| compound | space group | system | functional | calculated band gap [eV] | lab value |
|---|---|---|---|---|---|
| rhombohedral K3PaPu3Se8 | R-3m, #166 | - | HSE06 | 1.9 | - |
| Mg5Y | Cmmm | - | HSE06 | 0.0 | - |
| Cr3Si-type Nb3Si | - | (111) in-plane biaxial strain of -2.4% | PBEsol | 0.0 | unstrained Nb3Si (A15, Pm-3n): band gap 0 eV (a metal, no gap) |
| monoclinic BaMgMnF7 | P21/c, #14 | - | r²SCAN+U | 1.8 | - |
| monoclinic La2Ti2O7 | P21, #4 | - | PBEsol | 2.9 | band gap 3.8 eV (monoclinic perovskite) |
| MgTlAlTe4 | I-4 | on the lattice of MgInAlTe4 | HSE06 | 1.2 | - |
| tetragonal Cs2InCl5 | P4/mmm, #123 | - | DD-RSH-CAM | 6.6 | - |
| triclinic C6Al2Cl10N2S4 | P-1, #2 | - | HSE06+D3 | 1.5 | - |
| trigonal Cr2Se2IBr | P3m1, #156 | - | HSE06 | 1.1 | - |
| tetragonal PbSn4SeTe4 | I4mm, #107 | (100) in-plane biaxial strain of +1% | r2SCAN | 0.2 | - |
| (11-20) hexagonal Zr2SbP surface | P63/mmc, #194 | film thickness 7.6 Å | HSE06 | 0.0 | - |
| trigonal ScTiSbO6 | P-31c, #163 | - | HSE06 | 4.4 | - |
| (001) monoclinic La2Ni3Si2 surface | C2/m, #12 | film thickness 5.9 Å | r²SCAN+rVV10 | 0.0 | - |
| rhombohedral NaTaN2 | R-3m, #166 | external pressure of 10 GPa | HSE06@PBE | 2.2 | - |
| rhombohedral As2Se3 | R-3m, #166 | (0001) in-plane biaxial strain of +1.2% | LDA | 0.0 | unstrained As2Se3 (amorphous): optical gap 1.76 eV (298 K, Tauc gap) |
| CuSiO3·H2O dioptase | - | - | HSE06 | 4.4 | band gap 3.8 eV (rhombohedral dioptase, hexahydrate, powder, 300 K, UV-VIS reflectance) |
| MgZn5S4Se2 | P3m1 | at 2 GPa | DD-r²SCANH | 3.3 | - |
| orthorhombic Ga3AlPBi3 | Pmm2, #25 | constrained to the Ga3AlPSb3 lattice | mTASK | 0.0 | - |
| rhombohedral Nb2AuC | R-3m, #166 | (10-10) in-plane biaxial strain of +1.5% | HSE06 | 0.0 | - |
| Y2ScNi2Bi5 | C2/m | - | r²SCAN+rVV10 | 0.0 | - |
| MgTiN2 | I41/amd | - | r2SCAN | 0.1 | - |
| Mg0.625Cu0.375WO4 | P2/c | random alloy | HSE06 | 3.3 | - |
| monoclinic MgTi3Se6 | P21/m, #11 | - | HSE06 | 0.5 | - |
| HfZrMoTiO8 | P222 | +0.8% uniaxial strain along [010] | HSE06 | 2.0 | - |